Simulation summary

Compound	Space group	Theory	Result	expt.
tungstenite (tungsten disulphide)	P6₃/mmc, No. 194	r2SCAN and r2SCAN+rVV10	ε∞ 10.7; lattice contribution to the permittivity ε_latt 0.02; optical index n 3.26; birefringence δ 1.311; normal-incidence reflectance below the band gap 0.282; electronic polarizability volume 9.90 Å³ per formula unit	refractive index = 2.44 (layered, uniaxial, at 1550 nm, along c, spectroscopic ellipsometry), size of the birefringence = 1.31 (roughly, optically negative, for light of 1,550 nm, by spectroscopic ellipsometry, on exfoliated multilayer flakes); WS2 (3R, R3m): electronic permittivity = 19 (in the basal plane, 298 K, derived from reflectance at 0.83 um)
lutetium gold scandium sulfide (LuAu₂ScS₄)	Pmc2₁, No. 26	r2SCANh	ε∞ 7.12; lowest zone-centre optical mode frequency 38 cm-1; highest zone-centre phonon wavenumber with the longitudinal-optical (LO) correction 401 cm-1	-
potassium sodium gallium arsenide (K₂NaGaAs₂)	Ibam, No. 72	hybrid DFT (HSE06)	ε∞ 6.35; optical index n 2.52; birefringence δ 0.416; normal-incidence reflectance below the band gap 0.186; electronic polarizability volume 24.6 Å³ per formula unit	-
GeAs₂O₇	P-1, No. 2	hybrid DFT (HSE06)	ε∞ 2.97; optical index n 1.72; birefringence δ 0.046; normal-incidence reflectance below the band gap 0.070; electronic polarizability volume 12.3 Å³ per formula unit	-